DFT results

DFT-r2SCAN predicts that orthorhombic indium metal (In) (No. 70) (remark: metallic, and in good metals electrons carry most of the heat) has a bulk over shear modulus of 6.39, a longitudinal sound speed of 2.64 km/s, a transverse sound speed of 0.95 km/s, a mean sound speed of 1.08 km/s, a Debye temperature of 108 K and a minimum lattice thermal conductivity of 0.29 W/(m K). In the lab, In (A6 (tetragonal), I4/mmm) shows a transverse speed of sound of 710 m/s. In the lab, In (I4/mmm) shows a longitudinal speed of sound of 2.56 km/s (polycrystal, 293 K) and a Debye temperature of 108 K (compiled low-temperature limit).
r2SCAN+rVV10 with HSE06 band edges predicts that substitutional holmium on the mercury site (Ho_Hg) in tetragonal Hg₃CdS₄ (No. 121) (4d site at (0, 0.5, 0.25)) (remark: 4f levels left out) has a transition level above valence band (+1/0) of 0.82 eV and a transition level below conduction band (+1/0) of 0.00 eV.